First-principles data

OsSbS in P2$_{1}$/c, no. 14 by DFT-r2SCAN -> effective mass of electrons 1.40 m_e
C7H12Cl3NO4S in P-1 by r²SCAN+rVV10 -> energy separation between the two highest valence bands 0.01 eV
intermetallic BaCu$_{4}$Ga$_{4}$ in I4/m, no. 87 by DFT-r2SCAN -> mean Ba Bader volume 27.9 Å3, mean Cu Bader volume 17.1 Å3, mean Ga Bader volume 16.7 Å3
La2Cu3Ge in Fmmm by DFT-r2SCAN -> volume-normalised absorption cross-section of a small spherical particle in water over 400–700 nm 23 μm²/μm³, volume-normalised absorption cross-section of a small spherical particle in water over 700–1350 nm 6.0 μm²/μm³
cobalt gallium germanide (CoGaGe) in P4/nmm, no. 129, inner-shell 3d electrons of Ge atoms, reference: germanium, in space group 227 by DFT-r2SCAN -> core-electron binding energy (CEBE) measured from the Fermi level 28.91 eV, core-level ΔE$_{b}$ -0.45 eV, core-level binding energy shift due to initial-state effects -0.13 eV, final-state relaxation component of ΔBE -0.31 eV
cotunnite-type tin dichloride by SCAN -> average volume per atom 27.1 Å^3/atom; vs expt.: volume 26.49 Å³/atom (diffraction)
LaNi$_{3}$/InGaAs$_{2}$(001) Schottky junction by DFT-r2SCAN -> interface energy -1.59 J/m²
α-aluminium trifluoride, Be atom occupying an Al lattice site ($\mathrm{Be_{Al}}$), growth conditions giving the lowest defect formation energy by r²SCAN with HSE06 band edges (remark: further charges may be stable) -> charge-state 0 formation energy (E$_{F}$ at the VB maximum) 1.62 eV, charge-state -1 formation energy (E$_{F}$ at the VB maximum) 5.35 eV
CaFeOTe in P2$_{1}$/m, no. 11, biaxial ε$_{∥}$ = +2%, (001) plane by B3PW91 -> total magnetic moment per atom 0.00 μ_B/atom
Cu$_{2}$Mg$_{0.75}$Mn$_{0.25}$SiSe$_{4}$ in Pmn2$_{1}$, no. 31, configurationally random alloy by DFT-r2SCAN -> site-averaged size of the atomic-sphere spin moment on manganese 4.28 μB
InGa3P2As2 in R3m by DFT-PBEsol (remark: doubtful) -> κ$_{L}$ along the c axis at 300 K 12.06 W m⁻¹ K⁻¹
CuSbOSe in Aem2, no. 39 by DFT-r2SCAN -> minimum Sb–O interatomic distance 2.03 Å, minimum Cu–Se interatomic distance 2.40 Å